First-principles data

Calculations on Bi1 Pd4 Sb1 in #12 with r2SCAN yield an electric field gradient Vzz at Bi of -41.5 ×10²¹ V/m², an EFG asymmetry parameter η at the Bi site of 0.35, an unsigned quadrupole coupling constant (QCC) of Bi of 423 MHz, a highest zero-field quadrupole resonance frequency of the Bi nuclei of 69.9 MHz, an electric field gradient Vzz at Sb of -7.94 ×10²¹ V/m² and an EFG asymmetry parameter η at the Sb site of 0.01.

With r2SCAN+rVV10 shifted to the HSE06 gap, we obtain for C30H14F10 in #2 a lowest photon energy with direct absorption coefficient α_dir ≥ 10 μm⁻¹ of 2.04 eV and an ideal solar cell efficiency for a 0.5 μm thick absorber with direct absorption only of 19.9 %.

With SevenNet-0 (machine-learned potential), we obtain for CsH3Cd2S2O10 in C2/m (remark: doubtful: it relaxed to a cell whose proportions differ from the given one's by over 8%; without LO-TO splitting) a highest-frequency Γ mode without LO–TO splitting of 3774 cm^-1.

Calculations on Ba3 O3 S4 Ta2 in #173 with HSE06 yield an enthalpy of formation of -2.29 eV/atom.

Calculations on C3 N6 Y2 in #167 with r2SCAN yield an enthalpy of formation of -0.93 eV/atom.

With r2SCAN, we obtain for Ag1 Sc1 Sn2 in #123 a bulk modulus B0 of 76 GPa.

With r2SCAN, we obtain for Cr1 Ge1 O6 Pd1 in #102 a mean Bader charge on palladium atoms of 1.60 e, a mean Bader charge on chromium atoms of 2.11 e, a mean Bader charge on germanium atoms of 2.57 e and a mean Bader charge on oxygen atoms of -1.05 e.

With r2SCAN, we obtain for Br3 H3 Si8 in #173 a D_calc of 2.52 g cm⁻³, an energy above the lowest-energy combination of other phases of 75 meV atom⁻¹ and an E_coh of 3.64 eV/atom.

With r2SCAN+U, we obtain for Ag2 Mn3 O12 V3 in #15 a hole mass parallel to the c-axis of 2.8 m₀, a hole effective mass perpendicular to the bc plane of 15 m₀ and a hole mass along the b-axis of 16 m₀.

Calculations on CH8AsN3O4 in #14 with r2SCAN+D3(BJ) yield a computed Eg (direct) of 4.676 eV.

With r2SCAN shifted to the HSE06 gap, we obtain for Li4 O6 Os1 Tc1 in #5 a principal index of refraction at λ = 589 nm with vibration direction 9° from c of 2.06, a n(589 nm) at 13° from the a axis of 2.41 and a refractive index at 589 nm in a direction 8° from the b axis of 3.13.

Calculations on Mg1 O4 Zn3 in #31 with r2SCAN yield a hull distance of 24 meV atom⁻¹, an E_coh of 4.13 eV/atom and a D_calc of 5.00 g cm⁻³.

Calculations on Cs2 Pd1 Se8 in #142 with HSE06 yield a computed minimum direct energy gap of 2.05 eV and a computed energy gap including spin-orbit interaction of 2.05 eV.

Calculations on Pd2 Ti2 Zn3 in #12 with r2SCAN yield an average interband dielectric loss factor ε″ over the 800–2500 nm band of 38.

Calculations on Ga1 Nb1 Zr2 in #123 with r2SCAN yield a reflectivity for light of wavelength 450 nm of 55 %, a reflectivity for light of wavelength 550 nm of 50 %, a reflectivity for light of wavelength 633 nm of 54 % and a reflectivity for light of wavelength 650 nm of 54 %.

With r2SCAN, we obtain for Ge3 La3 Ni2 in #63 a Ni–Ge nearest-neighbor distance of 2.44 angstrom, a La–Ni nearest-neighbor distance of 3.00 angstrom and a La–Ge nearest-neighbor distance of 3.05 angstrom.

With MACE-MPA-0 (machine-learned potential), we obtain for Cu2 Mo2 Ni1 Pt6 W1 in #38 an enthalpy of formation of -0.25 eV/atom.

With r2SCAN+U, we obtain for Cu1 F6 Pd1 Rb2 in #139 an enthalpy of formation of -2.27 eV/atom.

With r2SCAN+rVV10 with HSE06 band edges, we obtain for Cl vacancy in Rb2PtCl6 in Fm-3m a photoluminescence linewidth at room temperature for recombination of a conduction-band electron with the defect in charge state +1 of 0.46 eV.

Calculations on Zr3AlN in Cmcm with r2SCAN yield a Δa/a (%) per 1% ΔV/V of 0.28, a per cent change in b-axis length for a unit-cell volume change of 1 per cent of 0.41 and a percent expansion of the c axis for 1% volume expansion of 0.31.

Calculations on Cl4 O1 Ru1 in #79 with r2SCAN+rVV10 yield a bulk modulus B0 of 13 GPa.

With r2SCAN, we obtain for Cu1 La1 O8 S2 in #164 an electron density-of-states effective mass of 48 m₀, a conduction band effective density of states Nc at room temperature of 8.3e+21 cm^-3, a splitting between the lowest and second-lowest conduction bands of 0.01 eV, a hole effective mass mp* of 48 m₀, a m*_DOS,h of 42 m₀ and a VB effective density of states at room temperature of 6.8e+21 cm^-3.

Calculations on α-Al4SiC4 (uniaxial strain ε = +2% along [1-100]) with HSE06 yield an atomic volume of 11.3 Å³ per atom. In experiments on unstrained Al4SiC4 (P63mc), the volume is 11.20 Å³/atom (298 K, diffraction).

With WC, we obtain for rocksalt PbTe (uniaxial strain ε = +1.5% along [110]) an atomic volume of 34.1 Å³ per atom. When unstrained PbTe (Fm-3m) is measured, the volume is 33.60 Å³/atom (diffraction).